Calculated properties

- LiCd$_{2}$AlSe$_{4}$ in I$\bar{4}$, at 2 GPa: r²SCAN lowest optical phonon at the zone centre (negative if imaginary) 48.41 cm⁻¹, mean electronic relative permittivity 5.445, long-wavelength refractive index (mean over directions) 2.333, birefringence (extraordinary less ordinary index) -0.036
- Tl2CoBr4 in P21/m: r2SCAN+U+rVV10 mean Bader basin volume (Tl) 31.7 Å³, mean Bader basin volume (Co) 13.3 Å³, mean Bader basin volume (Br) 36.4 Å³
- Sc$_{6}$O in P$\bar{3}$1m, -1.2% biaxial strain in the (0001) plane: r²SCAN density of states within about 0.2 eV of the Fermi level 1.436 states/eV per atom, energy relative to the unstrained cell 3.276 meV/atom, mean in-plane stress, positive in tension -2.014 GPa
- Ti19Se20 in P1: r²SCAN volume 18 Å³ per atom
- Mg$_{6}$SiSn in Amm2: r²SCAN density 2.862 g/cm³, mean distance to the nearest neighbour 3.064 Å, mean distance from the Si site to its 12 nearest neighbours 3.094 Å
- NbON in C2/m: r²SCAN volume 14 Å³ per atom [observed: NbON (P21/c): volume 10.65 Å³/atom (diffraction)]
- Ca$_{2}$ThN$_{2}$ in R$\bar{3}$m: r2SCAN+rVV10 net moment 0.0 μB per atom
- PbHg3Te4 in Pm: HSE (remark: doubtful: a label or description may not fit the structure that was computed) calculated band gap 0.0 eV
- SrCdSn$_{2}$O$_{6}$ in P$\bar{1}$: HSE calculated band gap 3.5 eV
- non-crystalline silicon-arsenic-selenium (25 at.% Si, 5 at.% As and 70 at.% Se): r2SCAN with HSE06's shift (remark: a learned potential made the glass) refractive index at 1550 nm 2.170
- NiI$_{3}$ in R$\bar{3}$: HSE06+D3(BJ) (remark: doubtful: the cells may differ in a second way, such as a distortion that only some of them made, so their differences needn't come from the stated change) density of states within about 0.2 eV of the Fermi level 0.540 states/eV per atom
- NbV4In in F-43m: r²SCAN largest spin moment within a sphere 0.32 μB, mean spin splitting in the top 1 eV of filled states 0.064 eV, mean spin splitting in the bottom 1 eV of empty states 0.091 eV, best other order less best altermagnet 0.0 meV per magnetic atom
- Zn3TcZr4 in No. 123: r²SCAN interband ε2 (3 eV) 18, interband ε2 (5 eV) 8.9
- Ni2GaO4 in Fd-3m: r²SCAN magnetisation 0.51 T, spin polarisation at Fermi level 100 %
- GaSiTe$_{3}$ in P$\bar{3}$1m: r2SCAN+SOC (remark: The undoped crystal's own electrons and holes change the coefficient by 10 μV/K or more up to 10¹⁸ per cm³ at 300 K, up to 10¹⁹ at 600 K and up to 10²⁰ at 900 K, and the second set's often at heavier doping and lower temperature too. Those values, of which some even have their sign reversed, hang on the gap, and on giving electrons and holes the same relaxation time. r2SCAN usually makes a gap too narrow. HSE06 gives these bands a gap of 0.42 eV) undoped Seebeck coefficient with scattering by density of states (300 K) 201 μV/K, undoped Seebeck coefficient with scattering by density of states (600 K) 31 μV/K, undoped Seebeck coefficient with scattering by density of states (900 K) -58 μV/K
- MoPt$_{2}$Ag in P4/mmm: OFR2 energy of formation -0.2 eV per atom
- Fe2AlSi in Pm-3m: r²SCAN magnetisation 0.10 T, spin polarisation at Fermi level -59 %
- Zr$_{3}$Au$_{2}$Al in Fd$\bar{3}$m: r²SCAN plasma frequency 1.84 eV, rms Fermi velocity 1.96 ×10⁵ m/s, resistivity times mean free path 30.5 ×10⁻¹⁶ Ω m²
- Nb$_{3}$WFe$_{8}$ in P3m1: r²SCAN volume 14 Å³ per atom
- Au$_{2}$HfIn in P4/mmm: r²SCAN resistivity times mean free path along worst axis 17.7 ×10⁻¹⁶ Ω m²
- Cu$_{2}$GeS$_{2}$Te in Imm2, +1% uniaxial strain along [010]: GGA-PBEsol (remark: without LO-TO splitting) top optical phonon 356 cm⁻¹
- C$_{13}$H$_{12}$O$_{3}$ in P2$_{1}$: r2SCAN+rVV10 elastic constant (C46) -1.5 GPa
- orthorhombic YF$_{3}$(010)/cubic SiGe(110) interface: r2SCAN+rVV10 work of separation 0.51 J/m², shortest distance across 1.70 Å, interface dipole -0.73 eV
- elpasolite K$_{2}$NaAlF$_{6}$: r²SCAN shear modulus 33.7 GPa, Young's modulus 83.8 GPa, Poisson ratio 0.24, density 3.04 g/cm³, hydrostatic bulk modulus 54.4 GPa, universal anisotropy index 0.07 [observed: density 3.002 g/cm³ (elpasolite, calculated from X-ray cell)]